{"formula": "BaAu₃Ga₂", "sg": "Cmcm, No. 63", "xc": "r2SCAN meta-GGA", "bulk modulus [GPa]": 73}
{"formula": "BaCa5ZrO8", "sg": "Immm", "xc": "MACE-MPA-0 (machine-learned potential)", "bulk modulus [GPa]": 90}
{"formula": "CdGa₂SiO₆", "sg": "R3, No. 146", "xc": "MACE-MPA-0 (machine-learned potential)", "bulk modulus [GPa]": 185}
{"formula": "La₂CoCu₂", "sg": "Cmcm, No. 63", "xc": "DFT (PBEsol)", "bulk modulus [GPa]": 69}
{"formula": "Sr2Nb2O7", "sg": "Cmc21", "xc": "r2SCAN meta-GGA", "bulk modulus [GPa]": 110}
{"formula": "LaMnSe₃", "sg": "P2₁/c, No. 14", "xc": "r²SCAN+rVV10", "bulk modulus [GPa]": 47}
{"formula": "AgZn₇Ga₄", "sg": "P-3m1, No. 164", "xc": "r2SCAN meta-GGA", "bulk modulus [GPa]": 79}
{"formula": "rock-salt lead monoselenide", "sg": "Fm-3m, No. 225", "case": "lattice parameters and atomic positions from r2SCAN+rVV10", "xc": "RPA", "bulk modulus [GPa]": 56, "measured": "bulk modulus = 47.9 GPa (rock salt, 298 K, high-pressure neutron powder diffraction)"}